{"compound": "RbVPS5", "space_group": "C2/m", "method": "r²SCAN+rVV10", "cell volume per atom [Å3/atom]": 25}
{"compound": "half-Heusler ZrRhSb", "method": "DFT-PBEsol", "cell volume per atom [Å3/atom]": 20}
{"compound": "Cs2PtCl2Br2", "space_group": "Pmm2", "system": "-3% biaxial strain in the (001) plane", "method": "DFT-r2SCAN", "cell volume per atom [Å3/atom]": 38}
{"compound": "CuMnO2", "space_group": "P-1", "measured": "CuMnO2 (C2/m): volume = 11.38 Å³/atom (diffraction)", "method": "SevenNet-0 (machine-learned potential)", "cell volume per atom [Å3/atom]": 12}
{"compound": "CoNiB", "space_group": "Fmmm", "method": "SevenNet-0 (machine-learned potential)", "cell volume per atom [Å3/atom]": 9}
{"compound": "In₂AsBi", "space_group": "I-42d, tetragonal", "method": "DFT-HSE06", "cell volume per atom [Å3/atom]": 33}
{"compound": "Fe₂CoBe₇Al₂", "space_group": "R-3m, rhombohedral", "method": "DFT-r2SCAN", "cell volume per atom [Å3/atom]": 9}
{"compound": "Ta₇Fe₁₇Ga₈", "space_group": "I4mm, tetragonal", "method": "DFT-r2SCAN", "cell volume per atom [Å3/atom]": 13}